- BeZnSn$_2$As$_4$ in I-42m: HSE06 calculated smallest valence-to-conduction band gap at the same k-point 0.932 eV, hole effective mass m$_h$* harmonically averaged over directions 0.137 m₀
- Mg$_3$CdS$_4$ in P-4m2: PBE0-1/3 calculated smallest valence-to-conduction band gap at the same k-point 4.953 eV
- NaHSe in I4mm: LDA calculated smallest valence-to-conduction band gap at the same k-point 1.742 eV
- RbKHgO$_2$ in I4mm: LDA calculated smallest valence-to-conduction band gap at the same k-point 2.022 eV
- InS in Pnnm, -1.5% biaxial strain in the (010) plane: HSE06 (remark: doubtful: the result may owe much to the strain of another method's geometry) calculated smallest valence-to-conduction band gap at the same k-point 2.488 eV [lab value: unstrained InS (orthorhombic, Pnnm): smallest direct gap 2.58 eV (single crystal, 10 K, optical absorption)]
- C$_8$O$_4$S$_2$ in Pnnm, in the C$_8$O$_4$Se$_2$ lattice: rVV10 calculated smallest valence-to-conduction band gap at the same k-point 1.367 eV
- K$_2$BaMgP$_2$ in P-4m2: GW (G0W0@HSE06) calculated smallest valence-to-conduction band gap at the same k-point 1.557 eV
- RbNa$_2$AgO$_2$ in I4/mmm: MS0 calculated smallest valence-to-conduction band gap at the same k-point 2.756 eV
- AuGaO$_2$ in P6$_3$/mmc: r2SCAN-L (remark: doubtful: the gap is so narrow that the bands may be crossed or inverted) calculated smallest valence-to-conduction band gap at the same k-point 1.714 eV
- BaCaMg$_4$As$_4$ in Cmme: PBEsol calculated smallest valence-to-conduction band gap at the same k-point 0.526 eV
- C12H12Cl12 in P-1: r2SCAN+rVV10 calculated smallest valence-to-conduction band gap at the same k-point 4.798 eV
- Mg$_3$BN$_3$ in P4/mmm, initial space group P4/mmm: WC (remark: doubtful: the gap is so narrow that the bands may be crossed or inverted) calculated smallest valence-to-conduction band gap at the same k-point 0.267 eV
- ScGaAl2N4 in Cm, -2% uniaxial strain along [001]: HSE06 calculated smallest valence-to-conduction band gap at the same k-point 4.697 eV
- In2S3 in Cmc21, sheet, 2 layers: HSE06+D3 calculated smallest valence-to-conduction band gap at the same k-point 2.733 eV [lab value: bulk In2S3 (β, I41/amd): smallest direct gap 2.03 eV (300 K, optical)]
- SnSi$_3$ in Cm, -1.5% (001) biaxial strain: r2SCANh calculated smallest valence-to-conduction band gap at the same k-point 1.224 eV
- In$_2$Ga$_2$P$_3$As in Cmm2, in the In$_2$Ga$_2$P$_3$Sb lattice: r2SCAN+rVV10 calculated smallest valence-to-conduction band gap at the same k-point 0.698 eV
- MgSnSe3 in R-3: MS-PBEl calculated smallest valence-to-conduction band gap at the same k-point 0.611 eV
- AuCl$_2$K(010) surface in C2/m, t$_{film}$ = 14.8 Å: LDA calculated smallest valence-to-conduction band gap at the same k-point 3.365 eV
- H-type La$_2$Si$_2$O$_7$ in P-1, uniaxial [010] strain of +1.5%, laterally clamped: r2SCAN+SOC calculated smallest valence-to-conduction band gap at the same k-point 5.280 eV
- Na$_4$BaBi$_2$ in R-3m: B3PW91 calculated smallest valence-to-conduction band gap at the same k-point 0.925 eV
- CdAlGaSe$_3$Te in P1, -1.5% (100) biaxial strain: HSE06 calculated smallest valence-to-conduction band gap at the same k-point 2.544 eV
- PbHf$_2$ZrO$_7$ in P2$_1$/m: HSE06 calculated smallest valence-to-conduction band gap at the same k-point 4.604 eV
- MgCd3S4 in P3m1, +1.5% uniaxial strain along [0001]: HSEsol calculated smallest valence-to-conduction band gap at the same k-point 2.411 eV, E$_{strain}$ 1.164 meV atom⁻¹, uniaxial stress σ (positive in tension) 1.049 GPa
- Si2GeSn in R3m: r2SCAN calculated smallest valence-to-conduction band gap at the same k-point 0.263 eV
- Ba2HgMoO6 in Fm-3m: HSE06 calculated smallest valence-to-conduction band gap at the same k-point 3.588 eV
- InGaSTe in Pm, +2% (001) biaxial strain: HSE06 calculated smallest valence-to-conduction band gap at the same k-point 1.824 eV
- Li2YBiTe4 in P2/m: HSE06 calculated smallest valence-to-conduction band gap at the same k-point 2.064 eV
- Cd5Pb2S6Se in R3m: HSE06 calculated smallest valence-to-conduction band gap at the same k-point 1.964 eV
- InAl3S4 in P63mc, +3% biaxial strain in the (0001) plane, other dimensions held: N12-SX calculated smallest valence-to-conduction band gap at the same k-point 2.855 eV
- lithium aluminum selenide in I-42d, tetragonal: PBEsol calculated smallest valence-to-conduction band gap at the same k-point 2.895 eV [lab value: LiAlSe2 (Pna21): band gap 3.6 eV (powder, optical band gap)]
- CH$_3$Cl$_3$Sn in Pnma, +2.4% shear, axes [001] and [010]: r2SCANh calculated smallest valence-to-conduction band gap at the same k-point 5.032 eV
- LuNbSe4 in C2/c: r2SCAN (remark: doubtful: the gap is so narrow that the bands may be crossed or inverted) calculated smallest valence-to-conduction band gap at the same k-point 0.339 eV